Table 4. Electron affinity of some elements
Element	EA (eV)
Ce	0.60
Pr	0.11